Computed values

Y2NiAl2 in Immm
functional: r2SCAN meta-GGA
average Bader charge of Y: 1.48 e
average Bader charge of Ni: -2.39 e
average Bader charge of Al: -0.29 e

CuAu-ordered GaAlAs2 in P-4m2
functional: G0W0@r2SCAN (with r2SCAN's spin-orbit coupling added)
smallest direct bandgap in single-shot GW (G₀W₀) with spin–orbit effects: 2.04 eV
calculated direct QP gap minus fundamental QP gap (G_0W_0, SOC included): 0.06 eV

Mn2O7Ta2 in #12, P-on-Ta substitution (P_Ta), substituted fraction x = 1/6
functional: PBEsol+DMFT
remark: not the ground state
largest lasting magnetic moment of any d shell in the paramagnetic regime: 4.866 μB
highest instantaneous on-site magnetic moment of the d electrons: 4.880 μB

4H-germanium, substitutional Se atom (Se_Ge)
functional: the study of a defect in HSE06 (with r2SCAN's lattice and size correction)
donor level below the CBM (HSE06): 0.18 eV
deepest defect transition level measured from the nearer of the VBM and CBM (HSE06): 0.18 eV

ZrTe3 in P21/m
functional: r2SCAN+rVV10
Zr a-axis RMS displacement at 298 K: 0.088 Å
Zr rms displacement from equilibrium along b, ⟨u_b²⟩^(1/2), at 298 K: 0.082 Å
u_rms,∥c(Zr, 298 K): 0.089 Å
Te a-axis RMS displacement at 298 K: 0.091 Å
Te rms displacement from equilibrium along b, ⟨u_b²⟩^(1/2), at 298 K: 0.101 Å
u_rms,∥c(Te, 298 K): 0.107 Å

ordered NbVGe0.5Si0.5 in #99
functional: r2SCAN meta-GGA
electron occupation of the 4p subshell per germanium atom: 3.0
band center ε_4p − EF of occupied Ge states: -3.82 eV
electron occupation of the 3p subshell per silicon atom: 2.9
band center ε_3p − EF of occupied Si states: -3.77 eV

FePd4Zn in #123
functional: r2SCAN meta-GGA
magnetization M: 0.00 μB per atom

B4C3Rh4Y3 in #139
functional: r2SCAN meta-GGA
density of states at the Fermi energy: 0.33 per eV per atom

Y3GaC in Imma
functional: r2SCAN meta-GGA
band center ε_2p − EF of occupied C states: -2.00 eV

Ge4La3PdPt in #8
functional: PET-MAD-S 1.6 (machine-learned potential)
bulk modulus K: 76 GPa

InAl4SbAs4 in R3m, +0.5% biaxial strain in the (11-20) plane
functional: PET-OMAD-S (machine-learned potential)
V/N: 25.3 Å³ per atom

O20Sn9Ti in #12
functional: AMSET without the carriers' screening of phonons (r2SCAN's bands fitted to HSE06's, with spin-orbit coupling)
AMSET-predicted Seebeck coefficient α at nh = 10¹⁹ cm⁻³ and T = 900 K: 458 μV/K
1/τ_POP (holes, pure crystal, 900 K): 810.8 per ps
Fröhlich scattering fraction for holes in the impurity-free crystal at 900 K: 99 %

MoNZr in #129, +0.5% uniaxial strain parallel to [110]
functional: r2SCAN meta-GGA
cell parameter a: 3.223 Å
unit-cell parameter c: 7.793 Å
D_calc: 8.251 g/cm³
average nearest-neighbor distance ⟨dNN⟩: 2.217 Å
shortest Mo–X distance (X in the first shell): 2.190 Å
maximum first-shell Mo–neighbour separation r_max: 2.190 Å

ordered Ba0.5Ca0.5O in #62, Ca-on-Ba antisite (Ca_Ba)
functional: r2SCAN with HSE06 band edges
300 K emission peak width (FWHM) for capture of a CBM electron by the +1 charge state: 0.60 eV

KLaS4Si in #11
functional: r2SCAN+rVV10
rate of change of the band gap with pressure: -71.6 meV/GPa
calculated dE_g/d ln V: 1.94 eV
calculated logarithmic volume derivative of the minimum direct bandgap: 2.11 eV
K: 27.2 GPa

Hf2PtS8Sn in #156
functional: rVV10
lowest zone-centre optic mode frequency (negative when imaginary): 17.22 cm⁻¹

beta-Sn in I41/amd, dilute Ti solute
functional: r2SCAN meta-GGA
remark: it replaces Sn
heat of solution with respect to the pure elemental solute: 0.70 eV
solute-induced volume change: -8.6 Å³ per solute atom
strongest solute–vacancy binding energy among neighboring sites: -0.17 eV

Ba12CaAg6 in Im-3
functional: r2SCAN meta-GGA
energy above the convex hull: 15 meV per atom
E_coh: 2.46 eV per atom
D_calc: 4.33 g/cm³

CaHgBr2 in R-3m, (11-20) surface, 14.5 Å film
functional: DFT (PBEsol)
surface IP: 4.80 eV

Au2BaP4 in #70
functional: r2SCAN + spin-orbit coupling
remark: The undoped crystal's own electrons and holes change the coefficient by 10 μV/K or more up to 10¹⁸ per cm³ at 600 K and up to 10¹⁹ at 900 K, and the second set's often at heavier doping and lower temperature too. Those values hang on the gap, and on giving electrons and holes the same relaxation time. r2SCAN usually makes a gap too narrow. HSE06 gives these bands a gap of 0.74 eV
a-axis electrical conductivity per relaxation time σ/τ of the undoped material at 300 K: 0.00069 ×10¹⁸ per Ω m s
a-axis electrical conductivity per relaxation time σ/τ of the undoped material at 600 K: 0.23 ×10¹⁸ per Ω m s
a-axis electrical conductivity per relaxation time σ/τ of the undoped material at 900 K: 2.0 ×10¹⁸ per Ω m s
intrinsic b-axis conductivity normalised by the relaxation time τ at 300 K: 0.00048 ×10¹⁸ per Ω m s
intrinsic b-axis conductivity normalised by the relaxation time τ at 600 K: 0.16 ×10¹⁸ per Ω m s
intrinsic b-axis conductivity normalised by the relaxation time τ at 900 K: 1.4 ×10¹⁸ per Ω m s

Ba7Fe(BO3)6 in R-3
functional: r2SCAN+U
G: 26.1 GPa
Young modulus: 69.2 GPa
Poisson ratio: 0.33
D_calc: 4.81 g/cm³
K: 64.6 GPa
universal elastic anisotropy (AU): 0.24

Ba2InTe5Y in #36
functional: r2SCAN + spin-orbit coupling
remark: The undoped crystal's own electrons and holes change the coefficient by 10 μV/K or more up to 10¹⁸ per cm³ at 900 K, and the second set's often at heavier doping and lower temperature too. Those values hang on the gap, and on giving electrons and holes the same relaxation time. r2SCAN usually makes a gap too narrow. HSE06 gives these bands a gap of 1.14 eV
Seebeck coefficient α at 600 K without doping: -356 μV/K
Seebeck coefficient α at 900 K without doping: -269 μV/K

GeMn3Sn2 in #191
functional: r2SCAN meta-GGA
ρλ along the worst axis: 21.6 ×10⁻¹⁶ Ω m²
spin polarization of the current: 24 %

Ni15PdGe4 in P4/mmm
functional: r2SCAN meta-GGA
magnetic moment on the palladium atom: 0.26 μB

silicon diselenide in #122, +3.6% isotropic strain within the (001) plane
functional: PET-OMat-S (machine-learned potential)
V/N: 28.9 Å³ per atom
experiment: unstrained SiSe2 (Ibam): volume 28.25 Å³/atom (diffraction)

Ge4Ni2Pt (10-11) in #166, 9.8 Å slab
functional: r2SCAN-L
workfunction: 4.68 eV

AlLiP2S6 in #15, T/K = 300
functional: r2SCAN+rVV10
median mean free path of heat-carrying phonons: 34 nm
median group velocity of heat-carrying phonons: 2.9 km/s
median phonon scattering time for heat-carrying modes: 9.8 ps

ordered Mg0.2Cd0.8Se in #82, vacancy on the Cd sublattice (V_Cd), under the most favorable growth conditions for the defect
functional: r2SCAN+rVV10 with HSE06 band edges
charge-state +3 formation energy (EF at the VB maximum): 1.51 eV
charge-state +2 formation energy (EF at the VB maximum): 1.32 eV
charge-state 0 formation energy (EF at the VB maximum): 2.49 eV
charge-state -1 formation energy (EF at the VB maximum): 2.90 eV
charge-state -2 formation energy (EF at the VB maximum): 4.00 eV

C5H8N2O in P-1
functional: r2SCAN+rVV10
C45: -0.6 GPa
C46: 0.1 GPa
C56: 2.1 GPa

Cd2F6Pb in #12
functional: r2SCAN + spin-orbit coupling
r2SCAN Eg w/ SOC: 3.48 eV

La2YTl3S3TeSe2 in P1
functional: r2SCAN meta-GGA
mean clamped-ion dielectric constant: 6.943
static refractive index n(0) averaged over directions: 2.635

Li2O3Ta in #70
functional: r2SCAN meta-GGA
EFG tensor eigenvalue Vzz for Ta: -10.6 ×10²¹ V/m²
(Vxx − Vyy)/Vzz at the Ta site: 0.17
absolute value of the nuclear quadrupole coupling constant of tantalum: 809 MHz
maximum tantalum nuclear quadrupole resonance (NQR) frequency: 173 MHz